Calculated properties

We ran DFT-r2SCAN on orthorhombic NbWMn₆ [Cmme] and found that its volume is 15 Å³ per atom.

When orthorhombic C₈H₂₄Cl₄N₂Pb [Cmc2₁] is calculated with r2SCAN+rVV10 shifted to the HSE06 gap, the refractive index at long wavelengths is 1.69, the electronic permittivity is 2.87, the refractive index at 589 nm is 1.73, the birefringence at long wavelengths is 0.032, the birefringence at 589 nm is 0.041 and the Abbe number is 26.

We ran DFT-r2SCAN on monoclinic RbBe₂P₃O₁₀ [C2/c] and found that its mean on site force constant (Rb) is 27 N/m, its mean on site force constant (Be) is 255 N/m, its mean on site force constant (P) is 1072 N/m and its mean on site force constant (O) is 404 N/m.

When cubic BZO [Pm3̄m] is calculated with DFT-r2SCAN, the strongest Raman line efficiency is 0 ×10⁻⁹ per cm per sr, the total Raman efficiency is 0 ×10⁻⁹ per cm per sr and the mean electronic permittivity is 4.48. Experimentally, it has an electronic permittivity of 4.

We ran DFT-PBEsol on MgPbF6 [R-3] and found that its theoretical smallest direct gap is 3.281 eV.

When monoclinic Rb₂CuAmCl₆ [C2/m] is calculated with r2SCAN+rVV10, the resistivity times mean free path along worst axis is 468 ×10⁻¹⁶ Ω m².

When Y2TaRu3 [Cmmm] is calculated with DFT-r2SCAN, the elastic constant (C44) is 56.4 GPa, the elastic constant (C55) is 59.0 GPa and the elastic constant (C66) is 105 GPa.

When orthorhombic CoCrSe₂ [Pmm2] is calculated with r2SCAN+rVV10, the layer step in vacuum level is 0.06 eV, the layer net moment is 1 μB per formula unit, the layer thickness between outermost nuclei is 2.89 Å, the layer spacing in the crystal is 5.52 Å and the shortest contact between layers is 3.80 Å.

We ran r2SCAN+rVV10 with HSE06 band edges on PtIn₂ (110)/TiNb₃O₆ (101̄1) (remark: this method failed a lab check: a barrier's change between two metals on one substrate) and found that its electron barrier is 0.800 eV and its hole barrier is 0.548 eV.

We ran DFT-r2SCAN on the (310) surface of tetragonal magnesium sulphate (MgSO₄) [I4₁/amd] and found that its surface energy is 0.5 J/m².

When tetragonal La₃As₂O₇Br [P4₂/mnm] is calculated with DFT-r2SCAN, the electrons per atom (filled shells, La 5d) is 1.1, the band centre from the valence band top (filled shells, La 5d) is -3.33 eV, the electrons per atom (filled shells, La 4f) is 0.2, the band centre from the valence band top (filled shells, La 4f) is -2.46 eV, the electrons per atom (filled shells, As 4s) is 1.3 and the band centre from the valence band top (filled shells, As 4s) is -7.12 eV.

We ran Boltzmann equation in PET-OMat, on a structure that the potential relaxed and DFT didn't on BaSn2 [P-3m1] (temperature: 300) and found that its mean width of the phonons, as a share of their frequency, at 300 K by the Boltzmann equation in a learned potential is 1.86 %, its share of the lattice thermal conductivity that is tunnelling between modes at 300 K by the Boltzmann equation in a learned potential is 2.80 %, its share of the heat-carrying phonons' scattering that is by four-phonon collisions at 300 K by the Boltzmann equation in a learned potential is 9.8 % and its free path beyond which half of the heat is carried at 300 K by the Boltzmann equation in a learned potential is 14.8 nm.

We ran BEEF-vdW on NbMo4Si [Amm2] (+2% uniaxial strain along [001]) and found that its density of states within about 0.2 eV of the Fermi level is 0.852 states/eV per atom, its energy relative to the unstrained cell is 3.933 meV/atom and its uniaxial stress, positive in tension is 4.205 GPa.

When monoclinic RbGdW₂O₈ [C2/c] is calculated with r2SCAN and HSE06, the strongest infrared line is 758 cm-1, the strongest infrared line's intensity is 2294 km/mol, the total infrared intensity is 11471 km/mol and the highest polar longitudinal frequency is 943 cm-1.

When monoclinic CaTlInCl₄ [Cm] is calculated with DFT-r2SCAN, the volume is 31 Å³ per atom.

We ran DFT-r2SCAN on tetragonal YNiBN [P4/nmm] and found that its volume is 11 Å³ per atom.

When the (013) surface of orthorhombic ZrTiIr [Pnma] is calculated with DFT-r2SCAN, the surface energy is 2.2 J/m².

When the Cl_O defect in orthorhombic Mg₂(SeO₃)F₂ [Pnma] (4c position, (x, y, z) = (0.16, 0.25, 0.1)) is calculated with r2SCAN with HSE06 band edges, the zero phonon line (electron capture at charge +1) is 3.74 eV, the relaxation energy (electron capture at charge +1) is 1.94 eV, the mean phonon energy (electron capture at charge +1) is 53 meV, the lower bound on the Huang Rhys factor (electron capture at charge +1) is 36.9, the classical barrier to nonradiative capture (electron capture at charge +1) is 0.42 eV and the emission peak if radiative (electron capture at charge +1) is 1.80 eV.

When orthorhombic Mg₂VO₃ [Immm] (-2% [010] uniaxial strain) is calculated with DFT-HSE06, the longest distance from O to its first shell of neighbours is 2.164 Å and the mean transverse strain is 0.406 %.

We ran r2SCAN with HSE06 band edges on Cl on O's site in P4ON6 [Pnnm] and found that its transition level above valence band (+1/0) is 2.73 eV, its transition level below conduction band (+1/0) is 3.29 eV, its transition level above valence band (0/-1) is 2.92 eV and its transition level below conduction band (0/-1) is 3.10 eV.

We ran DFT-r2SCAN on Y2MnAgC [P4/mmm] and found that its plasma frequency is 2.90 eV, its rms Fermi velocity is 4.20 ×10⁵ m/s, its resistivity times mean free path is 25.6 ×10⁻¹⁶ Ω m², its lowest plasma frequency is 2.82 eV, its highest plasma frequency is 3.05 eV and its resistivity times mean free path along best axis is 24.3 ×10⁻¹⁶ Ω m².

When AgInZrS4 [Imma] is calculated with DFT-r2SCAN, the bulk over shear modulus is 3.35, the longitudinal sound speed is 4.66 km/s, the transverse sound speed is 2.16 km/s, the mean sound speed is 2.43 km/s, the Debye temperature is 255 K and the minimum lattice thermal conductivity is 0.62 W/(m K).

When tetragonal Tl₂MnGeTe₄ [I4̄2m] is calculated with r2SCAN+rVV10, the volume is 31 Å³ per atom. When it is measured, the volume is 30.70 Å³/atom (175 K, diffraction).

We ran WC on Ta4Nb4AsP7 [Cm] and found that its density of states within about 0.4 eV of the Fermi level is 0.226 states/eV per atom.